Computed values

r2SCAN gives Sc2Ir2O7 (Fd-3m) an abs. cross section per particle volume (small sphere in water, 400–700 nm) of 0.86 μm²/μm³ and an abs. cross section per particle volume (small sphere in water, 700–1350 nm) of 10 μm²/μm³.

GW (G0W0@HSE06) gives AgCNS (Pnnm) a calculated E$_g$^dir of 4.234 eV.

r2SCAN+SOC gives holes in the valence band of Ge$_3$Ru$_2$ (P-4c2) (remark: The undoped crystal's own electrons and holes change the coefficient by 10 μV/K or more up to 10¹⁸ per cm³ at 600 K and up to 10¹⁹ at 900 K, and the second set's often at heavier doping and lower temperature too. Those values hang on the gap, and on giving electrons and holes the same relaxation time. HSE06 gives these bands a gap of 0.78 eV) a Seebeck coefficient α for a doping density of 1e+18/cm³ at 900 K of 208 μV/K, a Seebeck coefficient α for a doping density of 1e+19/cm³ at 900 K of 235 μV/K, a Seebeck coefficient α for a doping density of 1e+20/cm³ at 900 K of 142 μV/K and a Seebeck coefficient α for a doping density of 1e+21/cm³ at 900 K of 82 μV/K.

r2SCAN+rVV10 predicts that the P4/nmm NdOBr(001)/Pnma CsPbBr$_3$(010) interface has a work of separation (WoS) of 0.278 J/m², a shortest interatomic distance across the interface of 3.16 Å and an interfacial dipole energy of -0.170 eV.

r2SCAN predicts that CrMnZr (Imma) has an average atomic basin volume of zirconium from Bader analysis of 16.1 Å3, an average atomic basin volume of chromium from Bader analysis of 16.3 Å3 and an average atomic basin volume of manganese from Bader analysis of 17.2 Å3.

r2SCAN predicts that AuCCoY$_2$ (P4/mmm) (remark: metallic, and in good metals electrons carry most of the heat) has a B/G of 1.99, a longitudinal elastic wave velocity (v$_l$) of 4.86 km/s, a transverse elastic wave velocity v$_t$ of 2.67 km/s, a mean sound velocity v$_m$ of 2.97 km/s, a θ$_D$ of 337 K and a minimum lattice thermal conductivity of 0.82 W/mK.

r2SCAN+rVV10 with HSE06 band edges gives Pnma Ni2Ge(001) on Immm LiC(101) (remark: this method failed a lab check: a barrier's change between two metals on one substrate) an n-SBH of 1.07 eV and a p-SBH of 3.57 eV.

r2SCAN+rVV10 predicts that P$_2$S$_6$VZn (C2) has a ΔH$_f$ of -0.6 eV per atom.

PBEsol predicts that PbSi$_2$Sn$_3$ (Imm2) (+2.4% biaxial strain parallel to (100)) has a volume per atom of 31 Å^3/atom.

HSE06 predicts that the (100) surface of CdZnS2 (P-4m2) (ending in ZnS over CdS, from the bulk band edges) has a CBM depth below vacuum of 4.2 eV.

PBEsol predicts that Cu3AgPd5 (I-4m2) (remark: doubtful) has a DOS near E$_F$ (about ±0.2 eV) of 1.347 states/eV per atom.

r2SCAN gives petzite Ag3AuTe2 a stiffness matrix element C$_{11}$ of 57.7 GPa, a stiffness matrix element C$_{12}$ of 40.4 GPa and a stiffness matrix element C$_{44}$ of 14.1 GPa.

r2SCAN predicts that CaCo6P4 (P-6m2) has a main component V$_{zz}$ of the EFG tensor at Ca of -1.62 ×10²¹ V/m², a Ca quadrupolar asymmetry parameter η$_Q$ of 0.07, an absolute value of the nuclear quadrupole coupling constant of calcium of 1.60 MHz and a maximum calcium nuclear quadrupole resonance (NQR) frequency of 0.343 MHz.

r2SCAN with HSE06 band edges gives Zr substituting for Y in YF$_3$ (yttrium fluoride) (P-3c1) (in the growth regime where the defect forms most readily) a defect formation energy ΔH$_D$,q (q = +1, E$_F$ = E$_V$) of -6.05 eV, a defect formation energy ΔH$_D$,q (q = 0, E$_F$ = E$_V$) of 1.12 eV, a defect formation energy ΔH$_D$,q (q = -1, E$_F$ = E$_V$) of 9.59 eV, a defect formation energy ΔH$_D$,q (q = -2, E$_F$ = E$_V$) of 18.36 eV and a defect formation energy ΔH$_D$,q (q = -3, E$_F$ = E$_V$) of 27.21 eV.

r2SCAN+rVV10 predicts that amorphous Nb$_{0.35}$Si$_{0.07}$Te$_{0.58}$O$_{2.17}$ (remark: a learned potential made the glass) has a density d of 4.98 g/cm³.

HSE06 predicts that interstitial O in Ga(IO$_3$)$_3$ (gallium iodate) (P6$_3$) has a (+2/+1) defect level above the top of the valence band of 1.45 eV, a (+2/+1) defect level below the bottom of the conduction band of 3.46 eV, a (+1/0) defect level above the top of the valence band of 1.81 eV, a (+1/0) defect level below the bottom of the conduction band of 3.09 eV, a (0/-2) defect level above the top of the valence band of 2.59 eV and a (0/-2) defect level below the bottom of the conduction band of 2.31 eV.

r2SCAN predicts that AsCaFNa$_2$ (P4/mmm) has an electron DOS mass m$_{de}$ of 0.46 m_0, a conduction band effective density of states N$_c$ at 300 K of 7.9e+18 cm⁻³, an energy difference between the first and second conduction bands of 0.00 eV, a hole effective mass of 0.47 m_0, a density-of-states mass m$_d$* for holes of 2.3 m_0 and a valence band effective density of states N$_v$ at 300 K of 8.7e+19 cm⁻³.

r2SCAN predicts that AuC$_2$NiV$_4$ (P-6m2) has a main component V$_{zz}$ of the EFG tensor at Ni of 1.02 ×10²¹ V/m², a Ni quadrupolar asymmetry parameter η$_Q$ of 0.00, an absolute value of the nuclear quadrupole coupling constant of nickel of 4.01 MHz, a maximum nickel nuclear quadrupole resonance (NQR) frequency of 2.00 MHz and a C quadrupolar asymmetry parameter η$_Q$ of 0.00.

HSE06 predicts that the O 1s XPS peak of GdTaO$_4$ (gadolinium tantalate) (P2/c) has an E$_B$ measured from E$_{VBM}$ of 526.40 eV.

MS2 gives Pt$_3$Rb$_2$S$_4$ (Fmmm) (remark: doubtful: it includes the strain energy of another functional's geometry) a ΔH$_f$ of -0.7 eV per atom.

r2SCAN+rVV10 gives Ge$_2$Rb$_2$S$_5$ (C2/c) an effective mass of electrons of 0.91 m_0.

r2SCAN+U predicts that orthorhombic yttrium manganite (Pnma) has a calculated band gap E$_g$ of 0.5 eV. Experiment gives YMnO3 (P63cm) an optical gap of 1.35 eV (powder, absorption edge).

r2SCAN gives ScTaN2 (R3m) an abs. cross section per particle volume (small sphere in water, 400–700 nm) of 12 μm²/μm³ and an abs. cross section per particle volume (small sphere in water, 700–1350 nm) of 0.63 μm²/μm³.

PBEsol gives Au$_3$Pd$_2$ (Immm) a min. optical phonon freq. at Γ (imag. as negative) of 62.04 cm⁻¹.

r2SCAN gives PbGe4O9 (C2) a stiffness matrix element C$_{44}$ of 53.1 GPa, a stiffness matrix element C$_{55}$ of 66.5 GPa, a stiffness matrix element C$_{66}$ of 35.5 GPa, a stiffness matrix element C$_{15}$ of -5.3 GPa, a stiffness matrix element C$_{25}$ of -14.4 GPa and a stiffness matrix element C$_{35}$ of -5.6 GPa.

r2SCAN gives Ga$_2$LaRh$_2$Y (P-3m1) a compression modulus of 98 GPa.

r2SCAN predicts that O$_{15}$Rb$_2$Si$_6$Ti (Cc) (remark: signs depend on the cell's orientation) has an e$_{11}$ component of the piezoelectric stress tensor of 0.05 C/m2, an e$_{12}$ component of the piezoelectric stress tensor of -0.16 C/m2, an e$_{13}$ component of the piezoelectric stress tensor of -0.12 C/m2, an e$_{15}$ component of the piezoelectric stress tensor of 0.02 C/m2, an e$_{24}$ component of the piezoelectric stress tensor of 0.13 C/m2 and an e$_{26}$ component of the piezoelectric stress tensor of 0.06 C/m2.

HSE06 gives N substituting for O in amorphous indium-gallium-zinc-oxygen (14.3 at.% In, 14.3 at.% Ga, 14.3 at.% Zn and 57.1 at.% O) (site-averaged) (remark: this method missed its lab check; a learned potential made the glass) a vertical charge transition level above the VBM, charge -1 to 0 of 0.54 eV and a vertical CTL (-1 → 0) depth from the CBM of 2.15 eV.

r2SCAN gives AuRh$_4$Sc$_5$ (P4/mmm) a compression modulus of 142 GPa.

r2SCAN gives Bi2MgPdO6 (P21/c) a mean LO phonon frequency ω$_{LO}$ of 47 meV.

r2SCAN+rVV10 gives C$_{11}$H$_9$N$_3$O$_2$S (P2$_1$) a mean Bader effective charge Q$_B$ of C of 0.07 e, a mean Bader effective charge Q$_B$ of H of 0.14 e, a mean Bader effective charge Q$_B$ of O of -0.51 e, a mean Bader effective charge Q$_B$ of N of -0.43 e and a mean Bader effective charge Q$_B$ of S of 0.27 e.

r2SCAN predicts that Ge$_3$LaOs (I4mm) has a density of states at the Fermi energy of 0.38 per eV per atom.